TM run on BaPtGa (space group P4/nmm, #129), (100) surface, 11.6-Å-thick slab finished: workfunction = 2.77 eV
WC run on copper indium disulfide (space group P3m1, #156) finished: total energy with respect to the I-42d structure = 80.57 meV per atom
SCAN run on ordered Hf0.75Ti0.25Ir (space group Imm2, #44), biaxially strained by -1% in the (100) plane finished: DOS within ~0.2 eV of EF = 0.599 states/eV per atom
r2SCAN+rVV10 with HSE06 band edges run on Fd-3m YNi2(110) on F-43m ZnTe(110) (remark: this method failed a lab check: a barrier's change between two metals on one substrate) finished: electron Schottky barrier = 0.96 eV, hole Schottky barrier = 1.07 eV
hybrid DFT (HSE06) run on IrPtCu2Al2 (space group Fmm2, #42) finished: E_form = -0.20 eV per atom
r2SCAN+U+rVV10 run on RbSrMnBr5 (space group C2/c, #15) finished: energy above the hull (EAH) = 78 meV per atom, ρ = 3.50 g/cm^3
DFT (r2SCAN) run on h-TiAl2, biaxially strained by +1.5% in the (100) plane finished: atomic volume = 16.0 Å³/atom; vs observed: unstrained TiAl2 (Cmmm): volume = 16.09 Å³/atom (diffraction)
vdW-DF2 run on ordered Mg0.2Cd0.2Zn0.6Te (space group R3m, #160), (11-20) surface, 4.4-Å-thick slab (remark: doubtful: it includes the strain energy of another functional's geometry) finished: specific surface energy = 0.22 J/m^2
DFT (r2SCAN) run on Cd3ZnS4 (space group P-43m, #215) finished: electronic contribution to the dielectric constant = 5.51, ionic dielectric constant ε_ion = 3.55, refraction index = 2.35, Δn = 0.000, reflectance in the transparent region below the gap = 0.162, electronic contribution to the polarizability = 27.3 Å³ per formula unit
hybrid DFT (HSE06) run on monoclinic zirconium(IV) oxide (space group P2_1/c, #14), Al_Zr-Ca_Zr complex (remark: the host may rearrange around Al_Zr–Ca_Zr(0); the host may rearrange around Ca_Zr(0)) finished: binding energy ((Al_Zr-Ca_Zr) (q = 0) formed from Al_Zr (q = 0) + Ca_Zr (q = 0), isolated defects minus complex) = 1.26 eV
DFT (r2SCAN) run on FeNiP amorphous alloy (atomic ratio Fe:Ni:P = 73:14:13) (remark: a learned potential made the glass) finished: mass density = 7.456 g/cm^3, mean coordination number = 12.42, mean bond length = 2.565 Å, formation energy per atom (E_form) = -0.057 eV per atom
DFT (r2SCAN) run on ordered Mg3In0.25Ga0.75 (space group P4/mmm, #123) finished: wavelength of the reflectance dip = 510 nm, dip reflectivity R_dip = 78 %
r2SCAN+rVV10 run on C8H20Br4N2Pb (space group P2_1/c, #14) finished: energy above the hull (EAH) = 46 meV per atom, crystal binding energy relative to isolated atoms = 3.99 eV per atom, ρ = 2.81 g/cm^3, formation energy per atom including spin-orbit coupling = -0.352 eV per atom
r2SCAN+rVV10 run on Cs2Pd3US6 (space group Fmmm, #69) finished: U-projected spin moment magnitude from a calculation with spin-orbit coupling = 1.66 μ_B, net spin moment with SOC = 1.89 μB per formula unit
DFT (r2SCAN) run on rhombohedral alite (C3S) (remark: signs depend on the cell's orientation) finished: bare electronic contribution to r13 = -0.09 pm/V, bare electronic contribution to r51 = -0.09 pm/V, bare electronic contribution to r33 = 0.16 pm/V, bare electronic contribution to r22 = 0.11 pm/V
r2SCAN+SOC run on Ba2Zn2P2O (space group C2/m, #12), conduction electrons finished: highest power factor normalised by the relaxation time at room temperature = 3.5 ×10¹⁰ W/(m K² s), highest power factor normalised by the relaxation time at 600 K = 9.4 ×10¹⁰ W/(m K² s), highest power factor normalised by the relaxation time at 900 K = 17 ×10¹⁰ W/(m K² s)
DFT (r2SCAN) run on URhIn (space group P-62m, #189) finished: U-projected spin moment magnitude from a calculation with spin-orbit coupling = 1.99 μ_B
r2SCAN+rVV10 run on hexagonal Ti2AlC(0001) with a ζ-Fe2N-type ditungsten carbide (010) overlayer finished: ideal work of separation (W_sep) = 5.06 J/m^2, shortest interfacial contact distance = 2.15 Å
N12 run on C12H12Cl4AgN2 (space group P-1, #2) (remark: doubtful: it includes the strain energy of another functional's geometry) finished: E_form = -0.19 eV per atom
PBEsol+SOC run on rhombohedral lanthanum iron oxide finished: DOS within ~0.4 eV of EF = 0.588 states/eV per atom, largest local spin magnetic moment μ_spin = 3.165 μ_B, largest magnitude of the atomic orbital moment μL = 0.062 μ_B; vs observed: LaFeO3 (Pnma): ordered moment = 3.77 μB (powder, for Fe, time-of-flight neutron diffraction)
DFT (r2SCAN) run on BaCa4Co2N4 (space group P4/ncc, #130) finished: net magnetic moment μ = 0.00 μ_B/atom
DFT (r2SCAN) run on La2Mn2Zn15 (space group R-3m) finished: E_form = -0.27 eV per atom
DFT (r2SCAN) run on yttrium(III) fluoride (space group P6_3/m, #176) finished: highest LO frequency of the IR-active modes = 483 1/cm
r2SCAN+rVV10 run on Ba2CaAl2As4 (space group C2/m, #12), at 300 kelvin finished: median free path ℓ of the phonons that carry heat = 24 nm, median phonon group velocity (heat-carrying modes) = 2.1 km s⁻¹, median phonon lifetime (heat-carrying modes) = 11 ps
DFT (r2SCAN) run on Tb3InN (space group Pm-3m) finished: indium electric field gradient (Vzz) = 0.00 ×10²¹ V/m², nitrogen electric field gradient (Vzz) = 0.00 ×10²¹ V/m²
DFT (r2SCAN) run on FrHF2 (space group I4/mcm) finished: avg. Bader charge (Fr) = 0.94 e, avg. Bader charge (H) = 0.73 e, avg. Bader charge (F) = -0.83 e
DFT (r2SCAN) run on YGe64 (space group P-43m, #215), point defect O_i finished: relaxation volume of one O interstitial = 13.4 Å3, change in total magnetic moment of the cell on adding one O atom = 0.00 μ_B
r2SCAN+rVV10 run on AgIn2AsTe2 (space group I-4m2) finished: vibrational Helmholtz free energy at 50 K = 19 meV per atom, vibrational Helmholtz free energy at 100 K = 11 meV per atom, vibrational Helmholtz free energy at 200 K = -19 meV per atom, vibrational Helmholtz free energy at 298 K = -61 meV per atom, vibrational Helmholtz free energy at 600 K = -233 meV per atom, vibrational Helmholtz free energy at 1000 K = -521 meV per atom
r2SCAN+rVV10 run on Bi2Ge3O9 (space group P6_3/m, #176) finished: modulus of elasticity in shear (isotropic) = 36.5 GPa, Young's modulus of a randomly oriented polycrystal = 90.7 GPa, ν (polycrystalline) = 0.242, elastic tensor component C11 = 121 GPa, elastic tensor component C12 = 22.9 GPa, elastic tensor component C13 = 38.2 GPa
DFT (r2SCAN) run on Sc2Ti4Si3N3 (space group C2/c, #15) finished: width of the hyperbolic region = 0.00 eV, ⟨ε2^inter⟩ (800–2500 nm) = 40
DD-RSH-CAM run on tetragonal lead(II) titanate (space group P4mm, #99), point defect Nb_Ti (remark: further charges may be stable) finished: ZPL (h⁺ capture at q = 0) = 2.75 eV, E_rel (h⁺ capture at q = 0) = 0.91 eV, mean energy of the phonons coupled to hole capture by a centre of charge 0 = 86 meV, lower-bound Huang-Rhys factor for capture of a hole by the defect with charge 0 = 10.7, classical hole capture barrier (q = 0) = 0.92 eV, luminescence band maximum for radiative capture of a hole by the defect with charge 0 = 1.83 eV
DFT (r2SCAN) run on Tl3Al13S21 (space group Cm, #8) finished: minimum Al–S interatomic distance = 2.18 Å, minimum Tl–S interatomic distance = 3.06 Å